At the PBEsol+DMFT at 1200 K with a fixed double counting, paramagnetic level, Fe$_{3}$Co$_{4}$Ga in Im$\bar{3}$m (double counting: fixed, kelvin: 1200) shows an E$_{g}$ (DMFT, paramagnetic) of 0.0 eV, a maximum single-axis long-lived local moment of the paramagnetic phase from DMFT of 2.3 μ_B and a maximum instantaneous local moment along a single axis (DMFT) of 2.62 μ_B.

According to r2SCAN+rVV10, RbNaSc$_{2}$O$_{4}$ in P2/m has a frequency of the lowest-lying optical mode of 57 1/cm, a maximum zone-center phonon frequency with LO-TO splitting of 627 1/cm and a vibrational frequency of Na with all other atoms fixed of 141 1/cm.

At the GGA-PBEsol level, NbTiN$_{2}$ in R3m (remark: without LO-TO splitting) shows a highest phonon wavenumber at q = 0 (without LO–TO splitting) of 573 1/cm.

At the r2SCANh level, Ag$_{3}$Al$_{2}$Te$_{4}$I in I$\bar{4}$m2 shows a calculated direct gap E$_{g}$^dir of 1.61 eV and a volumetric mass density of 5.35 g/cm^3.

According to r2SCAN+U, Sr$_{3}$Co$_{2}$WO$_{9}$ in P1 has a volumetric mass density of 6.66 g/cm^3.

According to PET-OMat-S (machine-learned potential), LaAg2 in P6/mmm has a C44 of 16.35 GPa, a polycrystalline Poisson's ratio ν (Hill average) of 0.373, a longitudinal sound speed in the polycrystalline material of 2.940 km/s, a polycrystalline shear wave velocity of 1.321 km/s and a θ$_{D}$ from the mean sound velocity of 151.9 K.

At the r²SCAN level, Li$_{2}$B$_{3}$N$_{3}$Se in P321 shows a volumetric mass density of 2.29 g/cm^3, an energy above the lowest-energy combination of other phases of 74 meV/atom and a cohesive energy per atom of 5.61 eV atom⁻¹.

At the GGA-PBEsol level, A15 V$_{3}$Sb in Pm$\bar{3}$n (remark: without LO-TO splitting) shows a highest phonon wavenumber at q = 0 (without LO–TO splitting) of 279 1/cm.

At the r²SCAN level, TiAgZn in P6$_{3}$/mmc shows a volumetric mass density of 7.78 g/cm^3, an energy above the lowest-energy combination of other phases of 121 meV/atom, a cohesive energy per atom of 3.06 eV atom⁻¹ and a density of states at the Fermi level of 0.54 per eV per atom.

At the r²SCAN level, hexagonal ZrO in P$\bar{6}$2m shows a ΔH$_{f}$ of -2.91 eV atom⁻¹.

According to AM05, BaCu2S2 in I4/mmm (+3% biaxial strain in the (001) plane) has a strain energy per atom of 12.19 meV/atom and a mean in-plane stress σ$_{∥}$ (positive = tensile) of 3.325 GPa.

At the GGA-PBEsol level, rhombohedral Sb in R-3m (-1% biaxial strain in the (0001) plane) shows a volume of 29.6 A^3/atom. In experiments on unstrained Sb (R-3m), the volume is 30.14 Å³/atom (diffraction).

At the r2SCAN+rVV10 level, CsHgP in Cmcm shows a ΔH$_{f}$ of -0.38 eV atom⁻¹.

At the GGA-PBE level, BaB$_{2}$O$_{3}$F$_{2}$ in R32 shows a volume of 12.2 A^3/atom.

According to r2SCAN+rVV10, Rb2PdI2Br4 in I4/mmm, #139 has a CBM effective mass of 0.16 m_0.

According to GGA-PBEsol, GaAl3N4 in P-4m2 (+3% uniaxial strain along [001]) has a polycrystalline shear wave velocity of 5.352 km/s and a θ$_{D}$ from the mean sound velocity of 800.4 K.